Simulation summary

When C4O6 (P21/c) is calculated with rVV10 (remark: doubtful), the directional harmonic mean hole mass ⟨1/mh*⟩⁻¹ is 5.090 mₑ.
When rhombohedral CoZrF6 (R-3) is calculated with DFT-HSE06, the theoretical E_gap is 5.11 eV.
When Sr6AgN (C2/m) is calculated with DFT-r2SCAN, the electronic DOS in a window of about ±0.2 eV centered on the Fermi energy is 0.744 states/eV per atom.
When Cs2TaOF5 (I4mm) is calculated with DFT-r2SCAN, the theoretical direct band gap is 5.710 eV.
When Sc8OSe4S3 (R-3m) is calculated with DFT-r2SCAN, the cell volume per atom is 18.2 Å^3/atom.
When NaPr(SeO4)2 (P-1) (300 K) is calculated with DFT-r2SCAN, the κph is 1.2 W/m·K, the monoisotopic lattice thermal conductivity is 1.2 W/m·K, the lattice contribution to the thermal conductivity with 100 nm grains is 1.1 W/m·K, the phonon thermal diffusivity is 0.57 mm²/s, the CV per unit volume is 2.17 MJ/(m³ K) and the heat-capacity-weighted anharmonic linewidth-to-frequency ratio in percent is 5.4.
When hole carriers in Tl2CS3 (C2/c) is calculated with r2SCAN with spin–orbit coupling, the maximum S²σ/τ at 300 K is 24 ×10¹⁰ W/(m K² s), the maximum S²σ/τ at 600 K is 42 ×10¹⁰ W/(m K² s) and the maximum S²σ/τ at 900 K is 50 ×10¹⁰ W/(m K² s).
When Ba7Pd(BO3)6 (R-3) is calculated with DFT-r2SCAN, the root-mean-square displacement of Ba along one axis at 298 K is 0.099 Å, the root-mean-square displacement of Pd along one axis at 298 K is 0.070 Å, the root-mean-square displacement of B along one axis at 298 K is 0.089 Å and the root-mean-square displacement of O along one axis at 298 K is 0.105 Å.
When HfThSi2O8 (I-4m2) is calculated with DFT-PBEsol, the aggregate compressional wave velocity VP is 6.624 km/s, the polycrystalline shear wave velocity is 3.368 km/s and the elastic Debye temperature θD is 490.6 K.
Experimentally, VTaO5 (Pnma) has a volume of 16.19 Å³/atom (diffraction). We ran DFT-PBEsol on VTaO5 (C2/c) and found that its cell volume per atom is 14.7 Å^3/atom.
We ran DFT-r2SCAN on SnP2O6 (C2221) and found that its 5s-projected electron count per Sn site in the occupied bands is 1.8, its normalized first moment of the occupied Sn 5s projected density of states about the VBM is -2.93 eV, its 5p-projected electron count per Sn site in the occupied bands is 1.0, its normalized first moment of the occupied Sn 5p projected density of states about the VBM is -3.68 eV, its 3p-projected electron count per P site in the occupied bands is 1.1 and its normalized first moment of the occupied P 3p projected density of states about the VBM is -6.52 eV.
We ran r2SCAN+U on WP2O7 (P21) and found that its effective mass of electrons along the crystallographic a axis is 3.2 mₑ and its electron mass parallel to the b-axis is 22 mₑ.
When MgYCu3Ag (R3m) is calculated with DFT-HSE06, the E_f is -0.21 eV per atom.
When CO2 (Pbcn) (at 8 GPa) is calculated with HSE06+D3, the theoretical E_gap is 8.77 eV.
We ran HSE06 with spin–orbit coupling on electrons as charge carriers in ZnGe2F6 (C2/c) and found that its Seebeck coefficient at 300 K and a carrier concentration of 1e+18 cm⁻³ is -724 μV K⁻¹, its Seebeck coefficient at 300 K and a carrier concentration of 1e+19 cm⁻³ is -526 μV K⁻¹, its Seebeck coefficient at 300 K and a carrier concentration of 1e+20 cm⁻³ is -330 μV K⁻¹ and its Seebeck coefficient at 300 K and a carrier concentration of 1e+21 cm⁻³ is -147 μV K⁻¹.
When Mg3ZnTi2Si2O12 (P1) is calculated with DFT-PBEsol, the E_f is -2.79 eV per atom.
We ran DFT-r2SCAN on K2OsO2(OH)4 (I4/mmm) and found that its energy spacing of the two uppermost valence bands is 1.85 eV.
When Cr4CoIr3 (I4/mmm) is calculated with DFT-r2SCAN, the chromium 3d density of states at the Fermi energy per eV per chromium atom is 1.11, the cobalt 3d density of states at the Fermi energy per eV per cobalt atom is 1.32 and the iridium 5d density of states at the Fermi energy per eV per iridium atom is 0.81.
When Co2Ni4Cu (R-3m) is calculated with DFT-r2SCAN, the abs. cross section per particle volume (small sphere in water, 400–700 nm) is 14 μm²/μm³ and the abs. cross section per particle volume (small sphere in water, 700–1350 nm) is 3.4 μm²/μm³.
When V2MnIr2CuGa2 (P-4m2) is calculated with DFT-r2SCAN, the elastic constant C11 is 323 GPa, the elastic constant C12 is 86.7 GPa, the elastic constant C13 is 193 GPa, the elastic constant C33 is 215 GPa, the elastic constant C44 is 96.3 GPa and the elastic constant C66 is 2.0 GPa.
We ran r2SCAN+rVV10 on NaAcPo2 (R-3m) (300 K) and found that its κL,a is 1.6 W/m·K, its lattice thermal conductivity along [010] is 1.6 W/m·K and its lattice thermal conductivity κl in the c direction is 0.82 W/m·K.
We ran DFT-HSE06 on the V(C) defect in 4H-SiC (P63mc) (Wyckoff site 2a, x = 0, y = 0, z = 0.19) (remark: further charges may be stable) and found that its ε(2+/+) − Ev is 1.66 eV, its Ec − ε(2+/+) is 1.48 eV, its ε(+/0) − Ev is 1.76 eV, its Ec − ε(+/0) is 1.38 eV, its ε(0/2-) − Ev is 2.75 eV and its Ec − ε(0/2-) is 0.39 eV.
When CaCuN (Cmcm) is calculated with DFT-r2SCAN, the E_hull is 78 meV atom⁻¹, the cohesive energy (E_coh) is 4.17 eV per atom and the crystallographic density Dx is 3.83 g/cc.
We ran r2SCAN with spin–orbit coupling on holes in BaAgNbS4 (P21/m) and found that its Seebeck coefficient at 900 K and a carrier concentration of 1e+18 cm⁻³ is 774 μV K⁻¹, its Seebeck coefficient at 900 K and a carrier concentration of 1e+19 cm⁻³ is 576 μV K⁻¹, its Seebeck coefficient at 900 K and a carrier concentration of 1e+20 cm⁻³ is 379 μV K⁻¹ and its Seebeck coefficient at 900 K and a carrier concentration of 1e+21 cm⁻³ is 190 μV K⁻¹.